PBEsol predicts that AgAlMo5Ti (Pmm2) (remark: without LO-TO splitting) has a highest-frequency Γ mode without LO–TO splitting of 330 cm-1.
r2SCAN + SOC predicts that ZrMnRh4Zn2 (P4/mmm) has a magnetocrystalline anisotropy coefficient of 0.60 MJ/m³ and an E_MCA of 0.43 meV per magnetic atom.
r2SCAN gives InMnNi2 (I4/mmm) a product of resistivity and electron mean free path along the least favourable axis of 12.4 ×10⁻¹⁶ Ω m² and a current spin polarisation P of 63 %.
r2SCAN gives Pd5Sc4Sr (P4/mmm) a shear modulus of 36.6 GPa, a modulus of elasticity of 97.5 GPa, a Poisson ratio of 0.33, a D_calc of 6.91 g/cm3, a B of 96.1 GPa and a universal anisotropy index A^U of 0.18.
AM05+U predicts that ZnSrCs2Br6 (Fm-3m) has a G_VRH of 9.76 GPa, a Young's modulus E in the Hill approximation of 25.59 GPa, an elastic modulus C11 of 37.00 GPa, an elastic modulus C12 of 15.31 GPa and an elastic modulus C44 of 9.10 GPa.
r2SCAN gives InYSe3 (P21/m) a mean atomic volume of 31 Å^3/atom.
r2SCAN+rVV10 predicts that RhScCl6 (C2) has an E_hull of 17 meV per atom, a cohesive energy per atom of 3.95 eV per atom and a D_calc of 3.20 g/cm3.
r2SCAN gives In4Mg6Sr (P-6m2) an interband imaginary permittivity ε″ at 0.5 eV of 83, an interband imaginary permittivity ε″ at 0.75 eV of 67, an interband imaginary permittivity ε″ at 1 eV of 44, an interband imaginary permittivity ε″ at 1.25 eV of 34, an interband imaginary permittivity ε″ at 1.5 eV of 31 and an interband imaginary permittivity ε″ at 2 eV of 35.
HSE12s gives Mg3Y3PdSi2 (P-62m) a density of states within about 0.2 eV of the Fermi energy of 0.274 states/eV per atom.
r2SCAN+rVV10 predicts that beta-InSe (P63/mmc) has a formation enthalpy of -0.7 eV per atom. In the lab, InSe (R3m) shows a formation enthalpy of -118 kJ/mol (at 298 K).
PBE0 predicts that rock-salt SnTe (Fm-3m) (on the r2SCAN structure) has a calculated E_gap of 0.7 eV. Experiment gives SnTe (Fm-3m) a band gap of 0.18 eV (NaCl type, 300 K).
r2SCAN + SOC gives electrons in HfMo2O8 (P-3m1) a S (300 K, doping 1e+18 cm⁻³) of -549 μV K⁻¹, a S (300 K, doping 1e+19 cm⁻³) of -353 μV K⁻¹, a S (300 K, doping 1e+20 cm⁻³) of -176 μV K⁻¹ and a S (300 K, doping 1e+21 cm⁻³) of -65 μV K⁻¹.